DFT results

Cs2NaHoCl6 (Fm-3m) was studied in r2SCAN+rVV10 and r2SCAN, where its position of the strongest Raman peak equals 128 cm^-1 and its average electronic dielectric constant equals 2.71.
Within r²SCAN, CaYCuSeS2 (Cmcm) is found to have a position of the strongest Raman peak of 282 cm^-1, a percentage of the total Raman spectral area in the strongest line of 21, an absolute Raman efficiency of the dominant peak of 160 ×10⁻⁹ per cm per sr, a differential Raman cross section per unit volume summed over all lines of 800 ×10⁻⁹ per cm per sr and an average electronic dielectric constant of 6.32.
AgCaF6In (P42nm, no. 102) was studied in r²SCAN, where its position of the strongest Raman peak equals 508 cm^-1, its percentage of the total Raman spectral area in the strongest line equals 33, its absolute Raman efficiency of the dominant peak equals 21 ×10⁻⁹ per cm per sr, its differential Raman cross section per unit volume summed over all lines equals 63 ×10⁻⁹ per cm per sr and its average electronic dielectric constant equals 2.29.
ZnIn2Te2Se2 (P1) was studied in r2SCAN+rVV10 and r2SCAN, where its position of the strongest Raman peak equals 117 cm^-1, its percentage of the total Raman spectral area in the strongest line equals 48, its absolute Raman efficiency of the dominant peak equals 8700 ×10⁻⁹ per cm per sr, its differential Raman cross section per unit volume summed over all lines equals 18000 ×10⁻⁹ per cm per sr and its average electronic dielectric constant equals 7.89.
K3La(AsO4)2 (P21) was studied in r²SCAN, where its position of the strongest Raman peak equals 854 cm^-1, its percentage of the total Raman spectral area in the strongest line equals 17, its absolute Raman efficiency of the dominant peak equals 62 ×10⁻⁹ per cm per sr, its differential Raman cross section per unit volume summed over all lines equals 370 ×10⁻⁹ per cm per sr and its average electronic dielectric constant equals 2.89.
corundum-type gallia was studied in r²SCAN, where its position of the strongest Raman peak equals 286 cm^-1, its percentage of the total Raman spectral area in the strongest line equals 27, its absolute Raman efficiency of the dominant peak equals 11 ×10⁻⁹ per cm per sr, its differential Raman cross section per unit volume summed over all lines equals 40 ×10⁻⁹ per cm per sr and its average electronic dielectric constant equals 4.01. Measurements on it find an electronic permittivity of 3.69 (α, corundum).
Within r2SCAN+rVV10 and r2SCAN, AsGaSeSi (P3m1, no. 156) is found to have a position of the strongest Raman peak of 145 cm^-1, a percentage of the total Raman spectral area in the strongest line of 58, an absolute Raman efficiency of the dominant peak of 4700 ×10⁻⁹ per cm per sr, a differential Raman cross section per unit volume summed over all lines of 8200 ×10⁻⁹ per cm per sr and an average electronic dielectric constant of 8.16.
Within r2SCAN+rVV10 and r2SCAN, C5H9ErN2O8 (C2221, no. 20) is found to have a position of the strongest Raman peak of 145 cm^-1, a percentage of the total Raman spectral area in the strongest line of 6, an absolute Raman efficiency of the dominant peak of 37 ×10⁻⁹ per cm per sr, a differential Raman cross section per unit volume summed over all lines of 600 ×10⁻⁹ per cm per sr and an average electronic dielectric constant of 2.50.
Within r²SCAN, As2O6TiZn (Cm, no. 8) is found to have a position of the strongest Raman peak of 809 cm^-1, a percentage of the total Raman spectral area in the strongest line of 19, an absolute Raman efficiency of the dominant peak of 180 ×10⁻⁹ per cm per sr, a differential Raman cross section per unit volume summed over all lines of 930 ×10⁻⁹ per cm per sr and an average electronic dielectric constant of 4.24.
AgGaS5Zn3 (P1, no. 1) was studied in r²SCAN, where its position of the strongest Raman peak equals 245 cm^-1, its percentage of the total Raman spectral area in the strongest line equals 18, its absolute Raman efficiency of the dominant peak equals 180 ×10⁻⁹ per cm per sr, its differential Raman cross section per unit volume summed over all lines equals 980 ×10⁻⁹ per cm per sr and its average electronic dielectric constant equals 5.70.
Ga2InN3 (Cmc21, no. 36) was studied in r²SCAN, where its position of the strongest Raman peak equals 557 cm^-1, its percentage of the total Raman spectral area in the strongest line equals 29, its absolute Raman efficiency of the dominant peak equals 180 ×10⁻⁹ per cm per sr, its differential Raman cross section per unit volume summed over all lines equals 620 ×10⁻⁹ per cm per sr and its average electronic dielectric constant equals 6.14. In the lab, Ga2InN3 (alloy, P63mc) shows an electronic permittivity of 5.48 (film, NIR-UV spectroscopic ellipsometry).
Within r2SCAN+rVV10 and r2SCAN, Ge2S2Te (Cc, no. 9) is found to have a position of the strongest Raman peak of 89 cm^-1, a percentage of the total Raman spectral area in the strongest line of 30, an absolute Raman efficiency of the dominant peak of 16000 ×10⁻⁹ per cm per sr, a differential Raman cross section per unit volume summed over all lines of 54000 ×10⁻⁹ per cm per sr and an average electronic dielectric constant of 6.39.
Ga2La4O9 cuspidine was studied in r²SCAN, where its position of the strongest Raman peak equals 344 cm^-1, its percentage of the total Raman spectral area in the strongest line equals 10, its absolute Raman efficiency of the dominant peak equals 49 ×10⁻⁹ per cm per sr, its differential Raman cross section per unit volume summed over all lines equals 470 ×10⁻⁹ per cm per sr and its average electronic dielectric constant equals 3.73.
Within r²SCAN, calcium tantalum oxynitride (Pmc21, no. 26) is found to have a position of the strongest Raman peak of 106 cm^-1, a percentage of the total Raman spectral area in the strongest line of 22, an absolute Raman efficiency of the dominant peak of 2600 ×10⁻⁹ per cm per sr, a differential Raman cross section per unit volume summed over all lines of 11000 ×10⁻⁹ per cm per sr and an average electronic dielectric constant of 6.09.
Within r²SCAN, LiNOSi (Pca21, no. 29) is found to have a position of the strongest Raman peak of 404 cm^-1, a percentage of the total Raman spectral area in the strongest line of 24, an absolute Raman efficiency of the dominant peak of 25 ×10⁻⁹ per cm per sr, a differential Raman cross section per unit volume summed over all lines of 100 ×10⁻⁹ per cm per sr and an average electronic dielectric constant of 3.18.
Within r²SCAN, wolframite InTaO4 (P2/c) is found to have a position of the strongest Raman peak of 361 cm^-1, a percentage of the total Raman spectral area in the strongest line of 15, an absolute Raman efficiency of the dominant peak of 94 ×10⁻⁹ per cm per sr, a differential Raman cross section per unit volume summed over all lines of 650 ×10⁻⁹ per cm per sr and an average electronic dielectric constant of 4.50.
BaPr2ZnS5 (I4/mcm) was studied in r²SCAN, where its position of the strongest Raman peak equals 117 cm^-1, its percentage of the total Raman spectral area in the strongest line equals 24, its absolute Raman efficiency of the dominant peak equals 160 ×10⁻⁹ per cm per sr, its differential Raman cross section per unit volume summed over all lines equals 650 ×10⁻⁹ per cm per sr and its average electronic dielectric constant equals 6.40.
copper indium diselenide (I-42m, no. 121) was studied in r2SCAN+rVV10 and r2SCAN, where its position of the strongest Raman peak equals 162 cm^-1, its percentage of the total Raman spectral area in the strongest line equals 57, its absolute Raman efficiency of the dominant peak equals 4400 ×10⁻⁹ per cm per sr, its differential Raman cross section per unit volume summed over all lines equals 7600 ×10⁻⁹ per cm per sr and its average electronic dielectric constant equals 6.94. When CuInSe2 (chalcopyrite, I-42d) is measured, the electronic permittivity is 8.1 (300 K).
praseodymium metaphosphate (C2221, no. 20) was studied in r²SCAN, where its position of the strongest Raman peak equals 1201 cm^-1, its percentage of the total Raman spectral area in the strongest line equals 18, its absolute Raman efficiency of the dominant peak equals 39 ×10⁻⁹ per cm per sr, its differential Raman cross section per unit volume summed over all lines equals 210 ×10⁻⁹ per cm per sr and its average electronic dielectric constant equals 2.65.
Within r²SCAN, CaPdF6 (R-3) is found to have a position of the strongest Raman peak of 593 cm^-1, a percentage of the total Raman spectral area in the strongest line of 40, an absolute Raman efficiency of the dominant peak of 230 ×10⁻⁹ per cm per sr, a differential Raman cross section per unit volume summed over all lines of 580 ×10⁻⁹ per cm per sr and an average electronic dielectric constant of 2.58.